First-principles data

Task: estimate the r²SCAN+rVV10 result for YInBr6 (C2).
Answer: CV at 50 K 100.0 J/(mol K), CV at 100 K 156.8 J/(mol K), CV at 200 K 186.4 J/(mol K), CV at 298 K 193.6 J/(mol K), CV at 600 K 198.4 J/(mol K) and CV at 1000 K 199.2 J/(mol K)

Task: estimate the DFT-r2SCAN result for ThCN (C2/m).
Answer: CV at 50 K 12.3 J/(mol K), CV at 100 K 30.3 J/(mol K), CV at 200 K 50.7 J/(mol K), CV at 298 K 59.7 J/(mol K), CV at 600 K 68.4 J/(mol K) and CV at 1000 K 71.7 J/(mol K)

Q: What does r²SCAN+rVV10 give for CsHo2Ag3Te5 (Cmcm)?
A: The CV at 50 K is 164 J/(mol K), the CV at 100 K is 235 J/(mol K), the CV at 200 K is 264 J/(mol K), the CV at 298 K is 270 J/(mol K), the CV at 600 K is 273 J/(mol K) and the CV at 1000 K is 274 J/(mol K).

Q: What does DFT-r2SCAN give for high-temperature clinoenstatite (MgSiO3) (C2/c)?
A: The CV at 50 K is 5.5 J/(mol K), the CV at 100 K is 24.0 J/(mol K), the CV at 200 K is 59.0 J/(mol K), the CV at 298 K is 80.5 J/(mol K), the CV at 600 K is 108.5 J/(mol K) and the CV at 1000 K is 118.0 J/(mol K).
Experiment gives MgSiO3 (Pbca) a heat capacity of 83.1 J/(mol K) (298.15 K, evaluated compilation).

Task: estimate the DFT-r2SCAN result for Rb2NbF6 (P-3m1).
Answer: CV at 50 K 76.5 J/(mol K), CV at 100 K 130.5 J/(mol K), CV at 200 K 179.1 J/(mol K), CV at 298 K 199.8 J/(mol K), CV at 600 K 216.9 J/(mol K) and CV at 1000 K 221.4 J/(mol K)

Q: What does DFT-r2SCAN give for CuInGeS4 (I-4)?
A: The CV at 50 K is 47.6 J/(mol K), the CV at 100 K is 92.4 J/(mol K), the CV at 200 K is 140.0 J/(mol K), the CV at 298 K is 156.8 J/(mol K), the CV at 600 K is 170.1 J/(mol K) and the CV at 1000 K is 172.9 J/(mol K).

Q: What does DFT-r2SCAN give for Cd3ZnS4 (P-43m)?
A: The CV at 50 K is 64.8 J/(mol K), the CV at 100 K is 116.8 J/(mol K), the CV at 200 K is 168.0 J/(mol K), the CV at 298 K is 184.0 J/(mol K), the CV at 600 K is 195.2 J/(mol K) and the CV at 1000 K is 198.4 J/(mol K).

Task: estimate the DFT-r2SCAN result for Sc4Zr3O12 (P-1).
Answer: CV at 50 K 36 J/(mol K), CV at 100 K 125 J/(mol K), CV at 200 K 279 J/(mol K), CV at 298 K 359 J/(mol K), CV at 600 K 439 J/(mol K) and CV at 1000 K 462 J/(mol K)

Q: What does r²SCAN+rVV10 give for Ga2S3 (Cmc2_1)?
A: The CV at 50 K is 27.0 J/(mol K), the CV at 100 K is 62.0 J/(mol K), the CV at 200 K is 98.5 J/(mol K), the CV at 298 K is 111.5 J/(mol K), the CV at 600 K is 121.0 J/(mol K) and the CV at 1000 K is 123.5 J/(mol K).
Experimentally, Ga2S3 (Cc) has a heat capacity of 25 cal/(mol K) (298 K).

Q: What does DFT-r2SCAN give for weberite Sr2Sb2O7?
A: The CV at 50 K is 34 J/(mol K), the CV at 100 K is 91 J/(mol K), the CV at 200 K is 170 J/(mol K), the CV at 298 K is 212 J/(mol K), the CV at 600 K is 255 J/(mol K) and the CV at 1000 K is 267 J/(mol K).

Q: What does DFT-r2SCAN give for CaGa2O4 (Pna2_1)?
A: The CV at 50 K is 21.7 J/(mol K), the CV at 100 K is 58.8 J/(mol K), the CV at 200 K is 106.4 J/(mol K), the CV at 298 K is 132.3 J/(mol K), the CV at 600 K is 161.0 J/(mol K) and the CV at 1000 K is 169.4 J/(mol K).

Q: What does DFT-r2SCAN give for Mg3MnNi2 (Fd-3m)?
A: The CV at 50 K is 22.8 J/(mol K), the CV at 100 K is 78.6 J/(mol K), the CV at 200 K is 124.8 J/(mol K), the CV at 298 K is 137.4 J/(mol K), the CV at 600 K is 146.4 J/(mol K) and the CV at 1000 K is 148.8 J/(mol K).

Task: estimate the DFT-r2SCAN result for Cu2CdSiSeS3 (Cm).
Answer: CV at 50 K 57.6 J/(mol K), CV at 100 K 109.6 J/(mol K), CV at 200 K 160.8 J/(mol K), CV at 298 K 179.2 J/(mol K), CV at 600 K 193.6 J/(mol K) and CV at 1000 K 197.6 J/(mol K)

Task: estimate the DFT-r2SCAN result for YCu2O4 (C2/c).
Answer: CV at 50 K 15.4 J/(mol K), CV at 100 K 51.1 J/(mol K), CV at 200 K 106.4 J/(mol K), CV at 298 K 135.1 J/(mol K), CV at 600 K 162.4 J/(mol K) and CV at 1000 K 170.1 J/(mol K)

Q: What does r²SCAN+rVV10 give for CsGdS2 (P6_3/mmc)?
A: The CV at 50 K is 37.2 J/(mol K), the CV at 100 K is 67.6 J/(mol K), the CV at 200 K is 89.2 J/(mol K), the CV at 298 K is 94.8 J/(mol K), the CV at 600 K is 98.4 J/(mol K) and the CV at 1000 K is 99.2 J/(mol K).

Task: estimate the r²SCAN+rVV10 result for AuF2 (Immm).
Answer: CV at 50 K 21.0 J/(mol K), CV at 100 K 39.3 J/(mol K), CV at 200 K 59.7 J/(mol K), CV at 298 K 66.9 J/(mol K), CV at 600 K 72.6 J/(mol K) and CV at 1000 K 74.1 J/(mol K)